DFT results

HfNi4Pt (#216)
functional: DFT (r2SCAN)
magnetisation μ0M: 0.20 T
spin polarization ratio at the Fermi level: -44 %

delafossite CuFeO2 (R-3m)
functional: r2SCAN+U
magnetisation μ0M: 0.00 T
energy advantage of parallel spin alignment over the best alternative arrangement: -10 meV per magnetic atom
experiment: saturation moment per atom = 1.25 μB (delafossite, rhombohedral, powder, in a saturating field, 8 K, pulsed-field magnetization)

Zn2WMoO6 (#14)
functional: r2SCAN+U
magnetisation μ0M: 0.43 T

NaNpF6 (#225)
functional: DFT (r2SCAN)
magnetisation μ0M: 0.14 T

Li2SrMnBr6 (#146)
functional: r2SCAN+U+rVV10
magnetisation μ0M: 0.22 T

Ba4PdCu (#10)
functional: r2SCAN+rVV10
magnetisation μ0M: 0.023 T
spin polarization ratio at the Fermi level: 24 %

yttrium francisite (YCu3O2(SeO3)2Cl)
functional: r2SCAN+U
magnetisation μ0M: 0.17 T

Tl3UBr6 (#14)
functional: r2SCAN+U
magnetisation μ0M: 0.093 T